Simulation summary

YbAgBi (space group No. 186) by r²SCAN+rVV10 -> rigidity modulus 24.1 GPa, modulus of elasticity in tension 63.4 GPa, Poisson coefficient 0.31, mass density 10.7 g/cm3, bulk modulus (K) 54.9 GPa, AU 0.79
HfZr2Ir2PdAl3 (space group No. 38) by DFT-r2SCAN -> rigidity modulus 61.9 GPa, modulus of elasticity in tension 166 GPa, Poisson coefficient 0.34, mass density 9.95 g/cm3, bulk modulus (K) 168 GPa, AU 2.6
Fe2Al3Si3 (space group No. 14) by DFT-r2SCAN -> rigidity modulus 99.7 GPa, modulus of elasticity in tension 247 GPa, Poisson coefficient 0.24, mass density 4.43 g/cm3, bulk modulus (K) 155 GPa, AU 0.29
AuAl5S8 (space group No. 216) by DFT-r2SCAN -> rigidity modulus 37.8 GPa, modulus of elasticity in tension 100 GPa, Poisson coefficient 0.33, mass density 3.79 g/cm3, bulk modulus (K) 96.4 GPa, AU 1.1
Nb2V3Ru (space group R-3m) by DFT-r2SCAN -> rigidity modulus 80.4 GPa, modulus of elasticity in tension 215 GPa, Poisson coefficient 0.34, mass density 8.02 g/cm3, bulk modulus (K) 220 GPa, AU 0.07
Ba3Gd4O9 (space group No. 146) by DFT-r2SCAN -> rigidity modulus 44.0 GPa, modulus of elasticity in tension 116 GPa, Poisson coefficient 0.32, mass density 6.94 g/cm3, bulk modulus (K) 105 GPa, AU 0.32
TiNbGaC (space group No. 187) by DFT-r2SCAN -> rigidity modulus 116 GPa, modulus of elasticity in tension 284 GPa, Poisson coefficient 0.23, mass density 6.62 g/cm3, bulk modulus (K) 173 GPa, AU 0.06
MnFeF5 (space group No. 15) by r²SCAN+U -> rigidity modulus 31.4 GPa, modulus of elasticity in tension 83.6 GPa, Poisson coefficient 0.33, mass density 3.71 g/cm3, bulk modulus (K) 82.8 GPa, AU 4.0
Cd2Sn2Sb3N (space group No. 5) by DFT-r2SCAN -> rigidity modulus 21 GPa, modulus of elasticity in tension 55 GPa
Ti6Fe5Ir (space group No. 71) by DFT-r2SCAN -> rigidity modulus 82.3 GPa, modulus of elasticity in tension 190 GPa, Poisson coefficient 0.15, mass density 7.81 g/cm3, bulk modulus (K) 90.5 GPa, AU 0.01
cadmium(II) hydroxide (space group No. 164) by r²SCAN+rVV10 -> rigidity modulus 26.5 GPa, modulus of elasticity in tension 68.7 GPa, Poisson coefficient 0.29, mass density 5.01 g/cm3, bulk modulus (K) 50.7 GPa, AU 0.54 [experiment: density 4.8 g/cm³ (298 K), bulk modulus 37.6 GPa (powder, 300 K, X-ray diffraction in a diamond anvil cell)]
Ti4Mn3Ru (space group P4/mmm) by DFT-r2SCAN -> rigidity modulus 73.8 GPa, modulus of elasticity in tension 183 GPa, Poisson coefficient 0.24, mass density 6.79 g/cm3, bulk modulus (K) 119 GPa, AU 0.23
NiIrGe2 (space group Pmn21) by DFT-r2SCAN -> rigidity modulus 85.7 GPa, modulus of elasticity in tension 220 GPa, Poisson coefficient 0.28, mass density 11.3 g/cm3, bulk modulus (K) 167 GPa, AU 0.38
orthorhombic BaZn2As2 by r²SCAN+rVV10 -> rigidity modulus 36 GPa, modulus of elasticity in tension 91 GPa
Cu4O(SeO3)3 (space group No. 2) by DFT-r2SCAN -> rigidity modulus 18.7 GPa, modulus of elasticity in tension 47.9 GPa, Poisson coefficient 0.28, mass density 4.44 g/cm3, bulk modulus (K) 33.5 GPa, AU 1.4
La3YCu2O8 (space group No. 99) by DFT-r2SCAN -> rigidity modulus 61.0 GPa, modulus of elasticity in tension 160 GPa, Poisson coefficient 0.31, mass density 6.53 g/cm3, bulk modulus (K) 142 GPa, AU 1.4